DFT results

bcc Fe | GGA-PBEsol | unit cell dimension a: 2.785 Å | theoretical density: 8.590 g/cm3 | ⟨dNN⟩: 2.412 Å [measured: a = 2.86 Å, density 7.86 g/cm³ (pure)]
Sn9Si7 in P3m1 | r²SCAN | unit cell dimension a: 4.275 Å | c: 28.39 Å | theoretical density: 4.674 g/cm3 | ⟨dNN⟩: 2.582 Å | shortest Si–X distance (X in the first shell): 2.349 Å | longest Si–neighbour distance in the first coordination sphere: 2.634 Å
orthorhombic WPt2Co in Cmcm, pressurized to 6 GPa | GGA-PBEsol | unit cell dimension a: 5.304 Å | lattice constant b: 9.405 Å | c: 4.359 Å | theoretical density: 19.33 g/cm3 | ⟨dNN⟩: 2.616 Å | shortest W–X distance (X in the first shell): 2.616 Å
K4Si23 in Pm-3n | vdW-DF2 | unit cell dimension a: 10.535 Å [measured: a = 10.3 Å (diffraction)]
MgAl2O4 spinel in Fd-3m, Hg_Al, on 1 of 16 sublattice sites | r²SCAN | unit cell dimension a: 8.155 Å | mean dopant-site bond length (CN = 6): 2.217 Å | ΔV_atom/V_atom: 2.642 %
monoclinic Ba2ZnV2O8 in P2_1/c | r²SCAN | unit cell dimension a: 7.944 Å | lattice constant b: 16.189 Å | c: 6.151 Å | β: 90.45 °
tetragonal BaMnGe in P4/nmm, pressurized to 4 GPa | GGA-PBEsol | unit cell dimension a: 4.006 Å | c: 7.924 Å | theoretical density: 6.917 g/cm3 | ⟨dNN⟩: 2.671 Å | shortest Ba–X distance (X in the first shell): 3.168 Å | longest Ba–neighbour distance in the first coordination sphere: 3.168 Å [measured: BaMnGe (P4/nmm) at ambient pressure: a = 4.507 Å (powder, neutron diffraction at low temperature)]
orthorhombic Ba2GdInTe5 in Cmc2_1 | HSE06+D3 | unit cell dimension a: 4.493 Å | lattice constant b: 19.771 Å | c: 13.918 Å [measured: a = 4.501, b = 20.064, c = 14.078 Å (153 K, diffraction, on the paper's own axes)]
cubic ScF3 in Pm-3m | MS2 | unit cell dimension a: 4.034 Å [measured: a = 4.016 Å (single crystal, 300 K, synchrotron X-ray diffraction)]
tetragonal Hf9Ni11 in I4/m | r²SCAN | unit cell dimension a: 9.811 Å | c: 6.383 Å | theoretical density: 12.17 g/cm3 | ⟨dNN⟩: 2.610 Å [measured: a = 9.79, c = 6.53 Å (XRD)]
mitrofanovite Pt3Te4, pressurized to 1 GPa | r²SCAN | unit cell dimension a: 4.000 Å | c: 36.19 Å | theoretical density: 10.88 g/cm3 | ⟨dNN⟩: 2.644 Å | shortest Pt–X distance (X in the first shell): 2.609 Å | longest Pt–neighbour distance in the first coordination sphere: 2.738 Å [measured: Pt3Te4 (R-3m) at ambient pressure: a = 3.988, c = 35.39 Å (diffraction)]
orthorhombic HfV2Ta6C6 in Immm, -2.4% equibiaxial strain in (010) | r²SCAN | unit cell dimension a: 4.326 Å | lattice constant b: 9.349 Å | c: 9.081 Å | theoretical density: 13.01 g/cm3 | ⟨dNN⟩: 2.102 Å | shortest Hf–X distance (X in the first shell): 2.196 Å
monoclinic CsLaP4O12 in P2_1 | MS2 | unit cell dimension a: 7.247 Å | lattice constant b: 9.332 Å | c: 8.865 Å | β: 99.49 °
SrRuGe3 in I4mm, Cu substituting for Ru, 1 in 5 | r²SCAN | unit cell dimension a: 4.469 Å | c: 10.13 Å | mean dopant-site bond length (CN = 5): 2.503 Å | ΔV_atom/V_atom: -0.272 %
monoclinic CsIn5S8 in C2/m, Cl_S (site 3 of 4), 12.5% Cl-doped | r²SCAN | unit cell dimension a: 19.27 Å | lattice constant b: 3.899 Å | c: 9.738 Å | mean dopant-site bond length (CN = 3): 2.865 Å | ΔV_atom/V_atom: 3.626 %
γ-TiAl | PBE0 | unit cell dimension a: 2.812 Å | c: 4.114 Å [measured: TiAl (tetragonal P4/mmm): a = 2.831, c = 4.067 Å (phase in multiphase Ta-doped Ti-Al alloy, XRD Rietveld refinement)]
CsAgHfF6 in P312 | HSE | unit cell dimension a: 6.216 Å | theoretical density: 4.326 g/cm3 | ⟨dNN⟩: 2.181 Å | shortest Ag–X distance (X in the first shell): 2.508 Å | longest Ag–neighbour distance in the first coordination sphere: 2.508 Å
monoclinic Mg3Y4Co2 in P2/m | r²SCAN | unit cell dimension a: 7.530 Å | lattice constant b: 3.690 Å | c: 8.245 Å | theoretical density: 4.215 g/cm3 | ⟨dNN⟩: 2.763 Å | conventional unit cell angle β: 110.0 °
monoclinic KGeF2Cl in P2_1/m | GGA-PBEsol | unit cell dimension a: 5.392 Å | lattice constant b: 5.827 Å | c: 7.095 Å | theoretical density: 2.871 g/cm3 | ⟨dNN⟩: 2.139 Å | conventional unit cell angle β: 106.0 °
trigonal Hf3ZrS5Se3 in P3m1 | r2SCAN+D3(BJ) | unit cell dimension a: 3.674 Å | c: 23.95 Å | theoretical density: 6.072 g/cm3 | ⟨dNN⟩: 2.584 Å
rock-salt RbBr in Fm-3m | optB86b-vdW | unit cell dimension a: 6.859 Å [measured: a = 6.86 Å]
paramelaconite (Cu4O3), N_O (site 1 of 2), 8.33% N-doped | r²SCAN | unit cell dimension a: 5.801 Å | c: 9.807 Å | mean dopant-site bond length (CN = 4): 1.865 Å | ΔV_atom/V_atom: -0.481 %
orthorhombic In5As3S3 in Pmm2, +1.2% equibiaxial strain in (010) | HSE | unit cell dimension a: 4.240 Å | lattice constant b: 12.48 Å | c: 6.082 Å | theoretical density: 4.617 g/cm3 | ⟨dNN⟩: 2.520 Å | shortest S–X distance (X in the first shell): 2.394 Å
orthorhombic FeCl4 in Cmmm | rVV10 | unit cell dimension a: 7.625 Å | lattice constant b: 8.300 Å | c: 3.423 Å